crystal & space group & system & expt. & functional & remark & result \\
\hline
tetragonal Zr4RhGa & P4/mcc & on the lattice of Zr4CoGa & - & PBEsol & - & density of states within about 0.4 eV of the Fermi energy 1.156 states/eV per atom \\
tetragonal Te3Se & P4/mmm & - & - & r²SCAN+rVV10 & - & avg. Bader charge (Te) 0.10 e; avg. Bader charge (Se) -0.31 e \\
monoclinic CaIn2I4 & C2/m & - & - & r²SCAN+rVV10 & - & density of states effective mass for electrons 1.7 m_e; electron effective density of states (Nc) at room temperature 5.4e+19 per cm³; gap to the next-higher conduction band 0.04 eV; hole effective mass 1.6 m_e; effective hole mass for density of states calculations 1.6 m_e; hole effective density of states (Nv) at room temperature 5.3e+19 per cm³ \\
monoclinic Ce4B4At5 & C2/m & - & - & r²SCAN+rVV10 & - & avg. Bader charge (Ce) 1.57 e; avg. Bader charge (B) -0.74 e; avg. Bader charge (At) -0.66 e \\
tetragonal Ba2CaWO6(001) with a cubic MgAl2O4(100) overlayer, coincidence cell 2 & - & - & - & r²SCAN+rVV10 & - & minimum interfacial distance 1.79 Å \\
tetragonal NbAuAl2 & P4/mmm & - & - & HSE06 & without LO-TO splitting & ω_max(Γ) 324 cm-1 \\
monoclinic CaMnBr4 & C2/m & - & - & r²SCAN+U+rVV10 & - & computed minimum direct band gap 3.99 eV \\
monoclinic Cs3CrS4 & Cm & - & - & r²SCAN+rVV10 & - & maximum sphere-projected spin moment 1.03 μB \\
tetragonal LaRhAs & I41md & -2.25% biaxial strain in the (001) plane, other dimensions held & - & PET-OMat-S (machine-learned potential) & - & lowest zone-center optical phonon frequency (negative if imaginary) 56.94 cm-1 \\
Sb25Ge15Te31Se29 glass & - & - & - & r²SCAN with HSE06's shift & a learned potential made the glass; this method failed a lab check: Tauc gap, between like materials & computed Tauc gap 0.840 eV \\
Ta4PtNi & - & (101)-oriented slab, about 8 Å thick, with Co for the outermost Ni & - & HSE06 & - & density of states within about 0.2 eV of the Fermi energy 0.655 states/eV per atom \\
orthorhombic Ba2ZnSe3 & Pnma & at 300 K & - & r²SCAN+rVV10 & - & intragrain lattice thermal conductivity along a for a grain size of 100 nm 0.94 W/m-K; b-axis lattice thermal conductivity of a single 100 nm grain 1.7 W/m-K; lattice thermal conductivity along the c axis within a single 100 nm grain 0.92 W/m-K \\
tetragonal Sr3PbTe4 & P4/mmm & - & - & r²SCAN+rVV10 & - & enthalpy of formation -1.65 eV atom⁻¹ \\
Ge29Sb14Se57 glass & - & - & - & r²SCAN with HSE06's shift & a learned potential made the glass & n (λ = 1550 nm) 3.169 \\
hexagonal Rh2SbTe2 & P63/mmc & - & - & r²SCAN+rVV10 & - & interband part of Im ε(ω) at a photon energy of 0.5 eV 49; interband part of Im ε(ω) at a photon energy of 0.75 eV 35; interband part of Im ε(ω) at a photon energy of 1 eV 39; interband part of Im ε(ω) at a photon energy of 1.25 eV 36; interband part of Im ε(ω) at a photon energy of 1.5 eV 26; interband part of Im ε(ω) at a photon energy of 2 eV 15 \\
sarcopside-type nickel(II) phosphate & - & - & - & r²SCAN+U & - & C46 -14.6 GPa \\
cubic Sc2MgAl & Fm-3m & - & - & r2SCAN & - & shear modulus 47.0 GPa; Young's modulus 115 GPa; transverse contraction ratio 0.22; density 2.82 g/cm³; bulk modulus 68.0 GPa; universal anisotropy factor AU 2.7 \\
monoclinic Cu2CdSnTe3Se & Cm & at 300 K & - & r²SCAN+rVV10 & - & third-order anharmonic force in classically sampled thermal configurations as a percent of the harmonic force 23; four-phonon share of heat-carrying phonon scattering in per cent 16; percentage of κ_lat carried by phonon coherences 2 \\
tetragonal Tl2CdGeTe4 & I-42m & - & - & Boltzmann equation in r²SCAN+rVV10 & - & proportion of κL due to wave-like phonon tunnelling at room temperature (Boltzmann equation, r2SCAN) 21.86 %; anisotropy factor κ_lat(max)/κ_lat(min) at room temperature from the BTE with the r2SCAN meta-GGA 2.33; κ_lat along the lowest-conductivity axis (T = 300 K, BTE, r²SCAN) 0.25 W/m-K; average phonon linewidth-to-frequency ratio at room temperature from the Boltzmann transport equation with r2SCAN 6.37 %; average κL at room temperature (BTE, r2SCAN) 0.35 W/m-K; orientationally averaged lattice contribution to the thermal conductivity for a crystallite size of 20 nm at room temperature (vdW-corrected r2SCAN) 0.277 W/m-K \\
Er3CuSnS7 & P63 & (10-10) surface, ending in half a plane of Cu over S, from the bulk band edges & - & r2SCAN & 4f levels left out & VBM depth below vacuum 6.04 eV \\
rhombohedral Y2AuAl6Si4 & R-3m & - & - & r2SCAN & - & shear modulus 52.8 GPa; Young's modulus 133 GPa; transverse contraction ratio 0.26; density 4.22 g/cm³; bulk modulus 90.3 GPa; universal anisotropy factor AU 0.27 \\
KInTe2 & I4/mcm & - & volume 33.78 Å³/atom (296 K, diffraction) & r²SCAN+rVV10 & - & atomic volume 33.9 Å3/atom \\
O'3-sodium nickel oxide & - & - & - & rVV10 & - & enthalpy of formation -1.32 eV atom⁻¹ \\
orthorhombic BaPd4P2 & Cmmm & - & - & r2SCAN & - & magnetization M 0.00 Bohr magnetons per atom \\
tetragonal Ru3Ir5 & I-4m2 & - & - & r2SCAN & - & plasma energy ħω_p 8.53 eV; rms electron group velocity at EF 6.83 ×10⁵ m/s; ρ·λ 4.94 ×10⁻¹⁶ Ω m²; plasma frequency along the direction where it is lowest 7.97 eV; ωp,max 8.80 eV; resistivity scaling figure of merit ρλ for the best axis 4.60 ×10⁻¹⁶ Ω m² \\
hexagonal V2GeN & P63/mmc & - & - & MS-PBEl & - & density of states within about 0.2 eV of the Fermi energy 0.826 states/eV per atom \\
monoclinic KAlTi2O6 & C2/c & - & - & MACE-MPA-0 (machine-learned potential) & - & lowest zone-center optical phonon frequency (negative if imaginary) 34.52 cm-1 \\
Al3Te5 & P21/c & - & - & r2SCAN & - & atomic volume 34.9 Å3/atom \\
trigonal Ba3BiRu2O9 & P-3m1 & - & - & r2SCAN & - & plasma energy ħω_p 1.62 eV; rms electron group velocity at EF 2.77 ×10⁵ m/s; ρ·λ 52.0 ×10⁻¹⁶ Ω m²; plasma frequency along the direction where it is lowest 0.04 eV; ωp,max 1.99 eV; resistivity scaling figure of merit ρλ for the best axis 34.6 ×10⁻¹⁶ Ω m² \\
Mg2IrB6 & Pbam & - & - & r2SCAN & - & DOS at the Fermi level 0.041 per eV per atom \\
orthorhombic WRuO4 & Cmmm & (010) slab, 10.3 Å film & - & r2SCAN & - & surface formation energy 1.13 J/m^2 \\
trigonal AuPbBi & P3m1 & - & - & PBEsol & - & lowest zone-center optical phonon frequency (negative if imaginary) 72.11 cm-1 \\